DFT results

Ba2AlTaO6 (space group Fm-3m) / r2SCAN / density 7.58 g/cm³ / energy above competing phases 0 meV/atom / cohesive energy 6.55 eV/atom
defect chalcopyrite manganese gallium selenide, transition: Néel / r²SCAN+rVV10 fit to orders / Curie-Weiss temperature by the fit to orders -45 K; vs experimental value: Curie-Weiss temperature -23 K (give or take 2, by magnetic susceptibility, on a powder)
HfSiC2 (space group P3m1) / SevenNet-l3i5+D3(BJ) (machine-learned potential) / lowest optical phonon at the zone centre (negative if imaginary) 138.7 cm⁻¹
Pd2LaGe3 (space group P6/mmm, No. 191) / WC / calculated band gap 0.0 eV
SnAu2Th2 (space group P4/mbm, No. 127) / r2SCAN / net magnetic moment 0.0 μB/atom
CsCl-type AuLu / PBEsol with the coupling to phonons / Sommerfeld coefficient γ 3.21 mJ/(mol K²)
ordered AlAs0.5Sb0.5 (space group P1, No. 1), neutral vacancy on the aluminum sublattice (site 5 of 6), 24-atom supercell, elemental reference states / MACE-MPA-0 (machine-learned potential) / formation energy 2.2 eV
rubidium dichloroiodide (space group P2_1/c, No. 14) / r²SCAN+rVV10 / mean electron effective mass 1.77 m_e
germanium triphosphide (space group R-3m, No. 166) / PBEsol / volume 17 Å³/atom; vs experimental value: volume 17.81 Å³/atom (diffraction)
K2TcI6 (space group P21/c) / r²SCAN+rVV10 / volume 38 Å³/atom; vs experimental value: volume 38.60 Å³/atom (diffraction)
gallium selenide (space group C2/m, No. 12) / r²SCAN+rVV10 / volume 26 Å³/atom; vs experimental value: GaSe (P63/mmc): volume 24.24 Å³/atom (diffraction)
Sn4CaLi4Te7 (space group P-3m1, No. 164) / HSE06 / calculated least direct gap 1.03 eV
KNO (space group P2_1/c, No. 14) / r²SCAN, of the electrons alone, at long wavelengths / refractive index 1.592 / birefringence 0.273
Al3AgCo (space group P3m1, No. 156) / PET-OMat-S (machine-learned potential) / lowest optical phonon at the zone centre (negative if imaginary) 133.7 cm⁻¹
CrAsO4 (space group I41md) / r²SCAN+U / density 5.51 g/cm³
Cu2ThSi2 (space group I4/mmm, No. 139) / r2SCAN / density 8.35 g/cm³ / energy above competing phases -77 meV/atom / cohesive energy 5.21 eV/atom / states at Fermi level 0.27 per eV per atom
Os2W8C7 (space group R-3m, No. 166) / r2SCAN / density 16.90 g/cm³ / cohesive energy 7.91 eV/atom / states at Fermi level 0.298 per eV per atom
zinc blende aluminum phosphide / PBEsol / static dielectric constant 11; vs experimental value: static permittivity 9.8 (compilation)
lithium sodium sulfate (space group I-4, No. 82) / r²SCAN, of the electrons alone, at long wavelengths / refractive index 1.497 / birefringence 0.005; vs experimental value: NaLiSO4 (P31c): refractive index 1.491 (powder, at 589 nm, in the basal plane, grain immersion in white light)
magnesium silicide (space group Fm-3m, No. 225) / r2SCAN / density 2.00 g/cm³ / cohesive energy 2.90 eV/atom; vs experimental value: density 1.99 g/cm³ (cubic, 298 K)
MnLiNaO2 (space group P-4m2, No. 115), start: HSE06 / G₀W₀@HSE06 / band gap by G0W0 from HSE06 3.18 eV / least direct gap within one spin by G0W0 from HSE06 3.35 eV / splitting of the conduction edge between the spins by G0W0 from HSE06 0.00 eV / splitting of the valence edge between the spins by G0W0 from HSE06 0.00 eV
Pd2YSi2 (space group I4/mmm, No. 139) / PBEsol / resistivity from phonons at 300 K (in the basal plane) 22.02 μΩ cm / resistivity from phonons at 300 K (along c) 9.212 μΩ cm / electron-phonon coupling constant λ 0.387 / electrons' mean free path at 300 K 8.098 nm
CuCl (space group P4/nmm) / PBEsol / formation energy -0.4 eV/atom; vs experimental value: CuCl (cubic, F-43m): formation enthalpy -135 kJ/mol
Sn2PbBaO6 (space group P4/mmm, No. 123), (001) biaxial strain, ε = -0.8% / PBE (remark: doubtful) / hole mass (harmonic mean over directions) 1.458 m_e
chalcopyrite magnesium silicon nitride (space group I-42d, No. 122), antimony on the magnesium site, sublattice concentration 1/10 / r2SCAN / calculated widest gap near the Fermi level 1.638 eV / calculated gap between filled and empty levels 0.136 eV; vs experimental value: undoped MgSiN2 (wurtzite-type superstructure, orthorhombic, Pna21): band gap 5.6 eV (powder, X-ray absorption and emission spectroscopy)
TaO5As (space group Cc, No. 9) / r2SCAN / calculated band gap 4.3 eV
aluminum arsenide, -3.6% [110] uniaxial strain / r2SCAN / mean electron effective mass 0.32 m_e; vs experimental value: unstrained AlAs (F-43m): electron mass 0.71 m_e (low temperature)
Sn2Cs2S5 (space group C2, No. 5) / r²SCAN+rVV10 / net magnetic moment 0.0 μB/atom
AuPt (space group R-3m, No. 166) / AM05 / volume 16 Å³/atom
Ti3LaSrRbO9 (space group Cm, No. 8) / r2SCAN / calculated least direct gap 2.64 eV
AuLiC2 (space group P-6m2, No. 187) / r2SCAN / net magnetic moment 0.0 μB/atom
Co3Se4O10Cl2 (space group C2/m, No. 12) / r²SCAN+U / largest atomic moment 2.62 μB / magnetisation 0.12 T / lead of parallel spins over the best other order -3 meV per magnetic atom